DFT results

Q: What does TASK give for Zn3Rb2O4 (C2/c, monoclinic)?
A: The calculated band gap is 3.13 eV.

Q: What does hybrid DFT (HSE06) give for In2ZnSe4 (P-42m, tetragonal)?
A: The volume is 27.6 Å³/atom.
In the lab, In2ZnSe4 (I-4) shows a volume of 26.60 Å³/atom (diffraction).

Task: estimate the hybrid DFT (HSE06) result for Cs3Mg2Br7 (I4/mmm).
Answer: calculated least direct gap 4.72 eV and calculated band gap with spin-orbit coupling 4.38 eV

Q: What does r2SCAN+rVV10 give for C5H7N5O2S (P21/c)?
A: The field gradient Vzz (S) is -6.42 ×10²¹ V/m², the field gradient's asymmetry (S) is 0.56, the quadrupole coupling size (S) is 10.8 MHz and the highest NQR line (S) is 5.66 MHz.

Task: estimate the r2SCAN+SOC result for Al16Co7Hf6 (Fm-3m, cubic).
Answer: orbital moments (spins along a, Hf) -0.023 μB

Q: What does hybrid DFT (HSE06) give for the Ca(Y)-Hf(Y) complex in cubic Y2O3 (remark: shallow levels aren't counted)?
A: The highest stable charge is 1 e and the lowest stable charge is -1 e.

Q: What does r2SCAN+rVV10 with independent particles and HSE06's gap give for BeLi2SiS4 (I-4, tetragonal)?
A: The Abbe number is 26.8, the spread of the onset of absorption between polarisations is 0.22 eV, the electronic permittivity by independent particles is 4.51, the limiting solar efficiency of a film 500 nm thick is 0.0 % and the absorption coefficient at 589 nm is 0.00 per μm.

Task: estimate the r2SCAN+rVV10 result for Ag2Te (P4212, tetragonal).
Answer: calculated band gap with spin-orbit coupling 0.00 eV
In experiments on Ag2Te (P21/c), the band gap is 0.06 eV.